Simulation summary

Q: What does r2SCAN+U give for CoMnFeRuO6 (R3, rhombohedral)?
A: The volume is 10.5 Å³/atom.

Q: What does GGA-PBEsol give for B20 PtAl (at p = 2.5 GPa)?
A: The volume is 14.3 Å³/atom.

Q: What does r²SCAN give for CaMgIn4 (P4/mmm, tetragonal)?
A: The volume is 24.8 Å³/atom.

Task: estimate the r²SCAN result for PtTe2 (platinum ditelluride) (P-3m1, trigonal).
Answer: volume 26.1 Å³/atom
When it is measured, the volume is 24.43 Å³/atom (diffraction).

Task: estimate the HSEsol result for Ag2SnTe2 (P4/nmm, tetragonal).
Answer: volume 25.3 Å³/atom

Task: estimate the PET-MAD-S 1.6 (machine-learned potential) result for GaAl2Sb2As (I-4m2, tetragonal).
Answer: volume 27.0 Å³/atom

Task: estimate the GGA-PBEsol result for AgCuPt (F-43m, cubic).
Answer: volume 16.2 Å³/atom

Q: What does GFN1-xTB (tight binding) give for In7NP6 (Imm2, orthorhombic)?
A: The volume is 25.2 Å³/atom.

Q: What does r2SCAN+rVV10 give for LaSbAs (C2/m, monoclinic)?
A: The volume is 27.6 Å³/atom.

Q: What does r²SCAN give for 2H β-cuprous thiocyanate?
A: The volume is 17.0 Å³/atom.
Experiment gives CuSCN (Pbca) a volume of 16.53 Å³/atom (diffraction).

Task: estimate the optB88-vdW result for NiAs-type PtSn (P63/mmc) (-3.6% biaxial strain in the (0001) plane).
Answer: volume 20.1 Å³/atom
As measured, unstrained PtSn (P63/mmc) has a volume of 19.81 Å³/atom (diffraction).

Q: What does HSE give for Cu3BS3 (R-3, rhombohedral)?
A: The volume is 18.9 Å³/atom.